First-principles data

With rev-vdW-DF2, we obtain for rhombohedral Bi2Se3 in R-3m a lattice constant a of 4.173 Å and a lattice constant c of 28.896 Å. In the lab, it shows a = 4.14, c = 28.701 Å (rhombohedral, 300 K, hexagonal setting, powder XRD).
With r2SCAN, we obtain for Nb4C2SbP in P-6m2 a plasma frequency of 4.59 eV, a rms Fermi velocity of 5.06 ×10⁵ m/s, a resistivity times mean free path of 12.9 ×10⁻¹⁶ Ω m², a lowest plasma frequency of 4.56 eV, a highest plasma frequency of 4.61 eV and a resistivity times mean free path along best axis of 12.7 ×10⁻¹⁶ Ω m².
With r2SCAN with spin–orbit coupling, we obtain for K2ZrSe3 in Cmcm a r2SCAN gap with the coupling of 1.48 eV.
Calculations on TlCaTmBr6 in P-31c with r2SCAN+rVV10 (remark: 4f levels left out) yield an energy above hull of 19 meV/atom, a density of 4.68 g/cm³ and a formation energy with spin-orbit coupling of -1.896 eV/atom.
With r2SCAN+rVV10, we obtain for MgHg4Te5 in P3m1 a calculated band gap with spin-orbit coupling of 0.00 eV.
Calculations on calcium-site lanthanum in CaY2ZrO6 in R3 with r2SCAN with HSE06 band edges yield a zero phonon line (hole capture at charge 0) of 5.37 eV, a relaxation energy (hole capture at charge 0) of 0.95 eV, a mean phonon energy (hole capture at charge 0) of 68 meV, a lower bound on the Huang Rhys factor (hole capture at charge 0) of 13.9, a classical barrier to nonradiative capture (hole capture at charge 0) of 5.18 eV and an emission peak if radiative (hole capture at charge 0) of 4.43 eV.
With HSE06, we obtain for the (100) face of SrMnPdAs2 in I-4m2 (6.2 Å film) (remark: doubtful) a work function of 3.80 eV.
Calculations on HfTaTe4 in C2/m with r2SCAN+rVV10 yield a mean Bader charge (Hf) of 1.72 e, a mean Bader charge (Ta) of 1.38 e and a mean Bader charge (Te) of -0.78 e.
Calculations on cubic Mn2RuSn in F-43m (on the lattice of Mn2FeSn) with PBEsol (remark: doubtful) yield a lowest optical phonon at the zone centre (negative if imaginary) of 232.5 cm⁻¹.
With r2SCAN, we obtain for Y2Nb3Si4 in P2_1/c a plasma frequency of 2.36 eV, a rms Fermi velocity of 2.82 ×10⁵ m/s, a resistivity times mean free path of 26.7 ×10⁻¹⁶ Ω m², a lowest plasma frequency of 2.10 eV, a highest plasma frequency of 2.59 eV and a resistivity times mean free path along best axis of 22.4 ×10⁻¹⁶ Ω m².
With r2SCAN, we obtain for HfVCo in Amm2 a mean Bader basin volume (Hf) of 14.7 Å³, a mean Bader basin volume (V) of 13.5 Å³ and a mean Bader basin volume (Co) of 16.1 Å³.
With PBEsol, we obtain for CsCl-type RuSi in Pm-3m (+2.25% shear strain between [110] and [001]) a lowest optical phonon at the zone centre (negative if imaginary) of 212.7 cm⁻¹.
With r2SCAN, we obtain for Mg3In4Sn in C2/m (remark: metallic, and in good metals electrons carry most of the heat) a bulk over shear modulus of 4.44, a longitudinal sound speed of 3.28 km/s, a transverse sound speed of 1.36 km/s, a mean sound speed of 1.54 km/s, a Debye temperature of 160 K and a minimum lattice thermal conductivity of 0.40 W/(m K).
Calculations on RaLaEuZnO5 in Fmmm with r2SCAN yield a formation energy of -2.85 eV/atom.
Calculations on Ag2Nb4O11 in Cc with r2SCAN yield a largest Pockels coefficient of 76.3 pm/V, a largest n3r of 1212 pm/V and a largest n3r over the permittivity along the field of 9.45 pm/V.
Calculations on a two-dimensional (2D) nanosheet of In3GaTe4 (+1.5% uniaxial strain along a shortest lattice vector, other dimensions held) with PBEsol yield an energy relative to the unstrained cell of 1.226 meV/atom and a uniaxial stress, positive in tension of 0.695 N/m.
Calculations on LaAuOTe in P4/nmm with r2SCAN yield a distance to the next valence band of 0.00 eV.
Calculations on CuHgInTe3 in Cm with HSE06 yield a calculated band gap of 0.55 eV.
Calculations on LiTl2SbS4 in I-4 with r2SCAN+rVV10 shifted to the HSE06 gap yield a calculated onset above band gap of 0.32 eV, an onset of direct absorption at 10 per μm of 2.91 eV, a direct absorption at 589 nm of 0.00 per μm and an efficiency of an ideal solar cell 0.5 μm thick by direct absorption of 6.7 %.
Calculations on the (001) face of BaCuGa2 in Cmcm (10.6 Å film) with HSE06 yield a calculated band gap of 0.00 eV.
With HSE06 with spin–orbit coupling, we obtain for electrons in CuPN2 in I-42d a Seebeck coefficient at 300 K (doping 1e+18 per cm³) of -374 μV/K, a Seebeck coefficient at 300 K (doping 1e+19 per cm³) of -186 μV/K and a Seebeck coefficient at 300 K (doping 1e+20 per cm³) of -55 μV/K.
With HSEsol, we obtain for AgInTe2 chalcopyrite a magnetic moment of 0.00 μB/atom.
Calculations on HgTe in Pnma with rev-vdW-DF2 yield a binding energy of chains of 142 meV/Å and a free chain's energy above the lowest solid of 178 meV/Å.
Calculations on Fm-3m Pd(110) on P6322 CaTa4O11(11-20) with r2SCAN+rVV10 yield a shortest distance across of 2.01 Å.